Simulation summary

cubic Tl2InNpO6 (space group Fm-3m, cubic) by HSE06 => calculated minimum direct band gap 1.22 eV, calculated E_gap with SO coupling 0.96 eV, calculated minimum direct band gap with spin-orbit coupling 0.96 eV
tetragonal Na2SrUTe4 (space group I-4m2, tetragonal) by HSE06 => calculated minimum direct band gap 1.50 eV
monoclinic RbKFe2I8 (space group C2/m, monoclinic) by HSE06 => calculated minimum direct band gap 2.23 eV, calculated E_gap with SO coupling 2.08 eV
orthorhombic Ca2SbF (space group Cmce, orthorhombic) by HSE06 => calculated minimum direct band gap 1.67 eV, calculated E_gap with SO coupling 1.58 eV, calculated minimum direct band gap with spin-orbit coupling 1.64 eV
Na2GeOSe2 (space group Cmc21) by HSE06 => calculated minimum direct band gap 3.15 eV, calculated E_gap with SO coupling 2.73 eV
cubic ZrO2 by PBE0 => calculated minimum direct band gap 6.18 eV [observed: ZrO2 (monoclinic, P21/c): smallest direct gap 5.3 eV (electron energy loss spectroscopy)]
rhombohedral Bi2Te3 by OFR2 => calculated minimum direct band gap 0.66 eV [observed: smallest direct gap 0.18 eV]
monoclinic Tl2InPuS4 (space group P2/m, monoclinic) by HSE06 => calculated minimum direct band gap 0.92 eV
δ-Y2S3 by HSE06 => calculated minimum direct band gap 2.38 eV, calculated E_gap with SO coupling 2.38 eV [observed: band gap 2.58 eV (monoclinic)]
monoclinic K3AuSe13 (space group P2/c, monoclinic) by r2SCAN+rVV10 => calculated minimum direct band gap 1.01 eV, calculated E_gap with SO coupling 0.88 eV
ZnBeSi2N4 (space group I-4) by HSE06 => calculated minimum direct band gap 4.93 eV
triclinic C14H15NO5 (space group P1, triclinic) by HSE06 => calculated minimum direct band gap 3.67 eV, calculated E_gap with SO coupling 3.67 eV
monoclinic Na2Cr3Cl8 (space group C2/m, monoclinic) by HSE06 => calculated minimum direct band gap 3.28 eV
trigonal BiRu2O6 (space group P-31m, trigonal) by HSE06 => calculated minimum direct band gap 0.69 eV
cubic SiO2 (space group Pa-3, cubic) by r2SCAN0 => calculated minimum direct band gap 8.68 eV, mass per unit volume 2.15 g/cc [observed: SiO2 (P42/mnm): optical gap 8.75 eV (single crystal, 290 K, optical absorption threshold); SiO2 (hexagonal quartz-like): density 2.65 g/cm³]
thiospinel MgCr2S4 by HSE06 => calculated minimum direct band gap 2.87 eV
Rh2O3(II)-type In2O3 by HSE06 => calculated minimum direct band gap 2.48 eV, calculated E_gap with SO coupling 2.48 eV [observed: In2O3 (Ia-3): band gap 2.7 eV; In2O3 (cubic, Ia-3): band gap 2.8 eV (direct)]
C14H7F4NO (space group P-1) by HSE06 => calculated minimum direct band gap 2.80 eV, calculated E_gap with SO coupling 2.80 eV
monoclinic Mn2VSbO6 (space group P2_1/c, monoclinic) by r2SCAN+U => calculated minimum direct band gap 1.58 eV, calculated E_gap with SO coupling 1.58 eV
rhombohedral CsGeI3, using the r2SCAN-rVV10 relaxed structure by HISS => calculated minimum direct band gap 1.26 eV [observed: band gap 1.6 eV]
orthorhombic Cs2KInSb2 (space group Ibam, orthorhombic) by HSE06 => calculated minimum direct band gap 1.58 eV, calculated E_gap with SO coupling 1.33 eV, calculated minimum direct band gap with spin-orbit coupling 1.41 eV
rhombohedral RbRuF6 (space group R-3m, rhombohedral) by HSE06 => calculated minimum direct band gap 3.93 eV
monoclinic Cs2Tl2MgBr6 (space group C2/m, monoclinic) by HSE06 => calculated minimum direct band gap 4.02 eV, calculated E_gap with SO coupling 3.77 eV, calculated minimum direct band gap with spin-orbit coupling 3.79 eV
cubic AgGaCr4S8 (space group F-43m, cubic) by HSE06 => calculated minimum direct band gap 1.81 eV
triclinic Cs2PSe5 (space group P-1, triclinic) by HSE06 => calculated minimum direct band gap 2.45 eV, calculated E_gap with SO coupling 2.32 eV
EuBiVO5 (space group P-1) by HSE06 => calculated minimum direct band gap 0.91 eV
C13H11N (space group Pc) by HSE06 => calculated minimum direct band gap 3.08 eV, calculated E_gap with SO coupling 3.08 eV
monoclinic Cr2S3 (space group P2_1/m, monoclinic) by HSE06 => calculated minimum direct band gap 2.07 eV [observed: Cr2S3 (R-3): band gap 0.98 eV (powder, UV-Vis absorption)]
monoclinic KNa3WO5 (space group C2/m, monoclinic) by r2SCANh => calculated minimum direct band gap 5.19 eV, mass per unit volume 4.25 g/cc, formation energy ΔEcp relative to the most competing phases -1 meV/atom
trigonal AlGeSe (space group P-3m1, trigonal) by HSE06 => calculated minimum direct band gap 1.42 eV, calculated E_gap with SO coupling 1.04 eV
monoclinic TlNdP2S7 (space group P2_1/c, monoclinic) by r2SCAN+rVV10 (remark: 4f levels left out) => calculated minimum direct band gap 2.72 eV, calculated E_gap with SO coupling 2.68 eV, calculated minimum direct band gap with spin-orbit coupling 2.69 eV
monoclinic MnNbO4 (space group P2/c, monoclinic) by HSE06 => calculated minimum direct band gap 2.05 eV